Simulation summary

Formula & Space group & Case & measured & Theory & Volume per atom [Å3/atom] \\
\hline
TaV₂ Laves phase & Fd3̄m & - & volume 15.29 Å³/atom (diffraction) & PBEsol & 14.6 \\
Tl2SrO4 & Pnma & - & volume 14.30 Å³/atom (diffraction) & HSE06 & 14.4 \\
Na2O & Fm-3m & at 5 GPa & Na2O (Fm-3m) at ambient pressure: volume 14.25 Å³/atom (diffraction) & PET-OMAD-S (machine-learned potential) & 13.0 \\
PbSeO3 & R3m & - & PbSeO3 (P21/m): volume 16.00 Å³/atom (diffraction) & r²SCAN+rVV10 & 16.4 \\
Br5 F1 Tl2 V2 & P1̄ & - & - & r²SCAN+U+rVV10 & 26.8 \\
Cs1 F6 Li2 Y1 & Fm3̄m & - & - & HSE06 & 11.9 \\
TiTaAl2 & Pmmm & - & - & SevenNet-l3i5 (machine-learned potential) & 16.5 \\
Fe1 H6 Li2 Ni1 & Fm3̄m & no spin & - & r2SCAN & 6.6 \\
As1 Fe2 Nb2 Sb1 & P4̄m2 & - & - & PBEsol & 16.0 \\
Hg3 Sb2 & P3̄m1 & - & - & MACE-MPA-0 (machine-learned potential) & 28.5 \\
N6 Sc5 Ta4 & P3̄m1 & - & - & r2SCAN & 12.7 \\
F7 Li1 V2 & Immm & - & - & r²SCAN+rVV10 & 10.2 \\
Na3 O4 V1 & Pmn2₁ & - & - & r2SCAN & 14.7 \\
B2 PdCu & Pm-3m & -1.2% biaxial strain in the (001) plane & unstrained PdCu (Pm-3m): volume 13.34 Å³/atom (diffraction) & MEAM (force field) & 12.7 \\
K11Nb11V6O48 & P-3m1 & - & - & r²SCAN+rVV10 & 14.2 \\
half-Heusler YPdBi & - & - & - & r2SCAN & 24.9 \\
α-SnTe & - & - & SnTe (Fm-3m): volume 31.45 Å³/atom (diffraction) & LDA & 30.1 \\
K3Sb & P63/mmc & - & volume 42.02 Å³/atom (diffraction) & PBE+D3 & 43.5 \\
3C-SiC & F-43m & +2% uniaxial strain along [110] & unstrained SiC (F-43m): volume 10.35 Å³/atom (diffraction) & GFN1-xTB (tight binding) & 11.4 \\
Ag1 Al1 S2 & P3m1 & +0.75% uniaxial strain along [0001] & unstrained Ag1 Al1 S2 (P3m1): volume 18.14 Å³/atom (diffraction) & PBE & 18.7 \\
C1 Ti1 W1 & P3m1 & - & - & PBEsol & 12.3 \\
Ge1 Sr2 & Fm3̄m & - & Ge1 Sr2 (Pnma): volume 33.67 Å³/atom (diffraction) & r2SCAN & 37.2 \\
face-centered cubic Al & - & at 5 GPa & Al (Fm-3m) at ambient pressure: volume 16.41 Å³/atom (diffraction) & PBEsol & 15.3 \\
γ-CuCl & - & - & volume 19.90 Å³/atom (diffraction) & PBEsol & 18.6 \\
Cu2ZnSiSe4 & Pmm2 & - & - & r²SCAN+rVV10 & 21.0 \\
rock-salt SrO & Fm3̄m & at 9 GPa & SrO (Fm-3m) at ambient pressure: volume 17.01 Å³/atom (diffraction) & PET-OMAD-S (machine-learned potential) & 15.5 \\
β-ZrNCl & - & - & volume 17.29 Å³/atom (diffraction) & optB88-vdW & 17.4 \\
antifluorite Li2Te & Fm-3m & at 1.5 GPa & Li2Te (Fm-3m) at ambient pressure: volume 22.93 Å³/atom (diffraction) & PBEsol & 21.3 \\
Nb & Im-3m & - & volume 18.56 Å³/atom (diffraction) & PBE & 18.2 \\
K1 Nb6 S8 & P3̄ & - & - & r²SCAN+rVV10 & 18.2 \\
B2 C1 Pt2 Sr1 & I4/mmm & - & - & r2SCAN & 13.4 \\
CaF2-type PtAl₂ & - & +4.5% biaxial strain in the (110) plane & unstrained PtAl2 (Fm-3m): volume 17.20 Å³/atom (diffraction) & PET-OMAD-S (machine-learned potential) & 17.4 \\